First-principles data

formula & space group & case & theory & remark & result & experiment \\
\hline
Ir4Cd4AlB & #12 & keeping the Ir4In4AlB lattice & DFT-r2SCAN & - & D(E) averaged from about 0.2 eV below to about 0.2 eV above EF 0.330 states/eV per atom & - \\
NiSe2 & #164 & - & r2SCAN+rVV10 & - & V/N 18.0 Å^3/atom & NiSe2 (Pa-3): volume = 17.67 Å³/atom (diffraction) \\
amorphous Zr38Nb33Hf29 oxide & - & - & r2SCAN+rVV10 & a learned potential made the glass & high-frequency dielectric constant ε∞ 4.70; static permittivity εs 22.6 & - \\
BaOs2F12 & P-1 & - & r2SCAN+rVV10 & - & exfoliation energy per unit area 17.1 meV Å⁻²; E_exf 27 meV per atom; depth of the monolayer valence band maximum below the vacuum level 8.69 eV; electron affinity EEA of the free-standing monolayer 6.48 eV & - \\
film of hexagonal Ti(0001) on hexagonal Be(0001) & - & - & r2SCAN+rVV10 & - & work of separation 4.18 J m⁻²; minimum atom–atom distance between film and substrate 2.32 Å; contact potential difference -0.792 eV & - \\
CaSn(BO3)2 & #148 & substitutional Li on the Ca site & DD-RSH-CAM & further charges may be stable & (0/-1) level relative to the valence band maximum 2.53 eV; (0/-1) level's depth below the conduction band minimum 5.46 eV & - \\
CaB2O4 & Pbcn & electrons & r2SCAN + spin-orbit coupling & - & highest power factor normalised by the relaxation time at 300 K 3.1 ×10¹⁰ W/(m K² s); highest power factor normalised by the relaxation time at 600 K 9.0 ×10¹⁰ W/(m K² s); highest power factor normalised by the relaxation time at 900 K 16 ×10¹⁰ W/(m K² s) & - \\
ZrTi6Sn4 & #166 & - & DFT-r2SCAN & - & C11 183 GPa; C12 58.9 GPa; C13 63.8 GPa; C33 246 GPa; C44 36.1 GPa; C14 -20.2 GPa & - \\
YZnAl3 & #107 & - & DFT-r2SCAN & - & mean atoms-in-molecules (AIM) basin volume for Y 17.1 Å³; mean atoms-in-molecules (AIM) basin volume for Zn 26.7 Å³; mean atoms-in-molecules (AIM) basin volume for Al 16.8 Å³ & - \\
film of hexagonal AlN(11-20) on hexagonal Ti(10-10), which rearranged & - & - & r2SCAN+rVV10 & an idealized interface; this method failed its lab check & inverse interfacial capacitance density in the static limit -0.6 m²/F; relaxed-ion EOT penalty -0.2 Å & - \\
Rb2CuBr3 & #62 & (013) face, outermost layer Cu, subsurface Rb & r2SCAN+rVV10 & - & γ_surf 0.21 J m⁻² & - \\
Sr(NH2)2 & I41/amd & holes & r2SCAN + spin-orbit coupling & - & Seebeck coefficient at 600 K and a carrier concentration of 1e+18 cm⁻³ 792 μV K⁻¹; Seebeck coefficient at 600 K and a carrier concentration of 1e+19 cm⁻³ 594 μV K⁻¹; Seebeck coefficient at 600 K and a carrier concentration of 1e+20 cm⁻³ 396 μV K⁻¹; Seebeck coefficient at 600 K and a carrier concentration of 1e+21 cm⁻³ 200 μV K⁻¹ & - \\
SrThBr6 & #51 & - & r2SCAN and r2SCAN+rVV10 & - & static k value 9.9 & - \\
Mo0.75W0.25S2 on MoSi2N4 & - & - & r2SCAN+rVV10 with HSE06 band edges & - & conduction band discontinuity ΔEc (positive if higher in Mo0.75W0.25S2) -0.511 eV & - \\
Rb2RuNOF5 & #107 & - & DFT-HSE06 & - & calculated energy gap 3.54 eV & - \\
Sc3Se2S2 & #12 & - & DFT-r2SCAN & - & softest optical mode frequency at q = 0 (negative if unstable) 103.4 cm⁻¹ & - \\
C14H14MnN10 & #2 & - & r2SCAN+rVV10 & - & 3d orbital population per Mn atom (occupied states) 5.2; normalized first moment of the occupied Mn 3d projected density of states about the VBM -2.08 eV; 2p orbital population per C atom (occupied states) 2.6; normalized first moment of the occupied C 2p projected density of states about the VBM -5.98 eV; 2p orbital population per N atom (occupied states) 3.3; normalized first moment of the occupied N 2p projected density of states about the VBM -5.34 eV & - \\
PbTiO3 & #74 & - & r2SCAN shifted to the HSE06 gap & - & refractive index n (λ → ∞) 2.61; high-frequency dielectric constant 6.82; refractive index at a wavelength of 589 nm 2.76; long-wavelength birefringence 0.006; birefringence at a wavelength of 589 nm 0.007; threshold energy for direct absorption of 1 per micrometer 3.32 eV & PbTiO3 (P4mm): refractive index = 2.6977 (at 589 nm), electronic permittivity = 6.25 \\
Y4Cu2Ga5 & P2/m & - & DFT-r2SCAN & - & width of the energy range where the principal components of Re ε differ in sign 0.00 eV; interband ε2 averaged over 800–2500 nm 36 & - \\
Dy3SnSe2 & #164 & - & r2SCAN+rVV10 & - & incompressibility 72 GPa & - \\
AgBi3Se5 & C2/m & - & r2SCAN+rVV10 & - & normalized first moment of the occupied Se 4p projected density of states about the VBM -2.80 eV & - \\
Nb6InSn & Pm-3 & - & DFT-r2SCAN & - & calculated energy gap 0.00 eV & - \\
TiTa5C3 & #12 & - & r2SCAN+DMFT at 600 K with a fixed double counting & - & magnetic-ion share of the DMFT DOS at the gap edge where that share is smaller (0 if gapless or if a wide band sets the gap) 0.00 % & - \\
ZrTiCuZn & #28 & - & DFT-r2SCAN & - & Vzz at the Zn nucleus -1.59 ×10²¹ V/m²; asymmetry parameter of the electric field gradient at Zn 0.16; absolute value of the nuclear quadrupole coupling constant of zinc 4.69 MHz; highest NQR transition frequency for Zn 1.40 MHz & - \\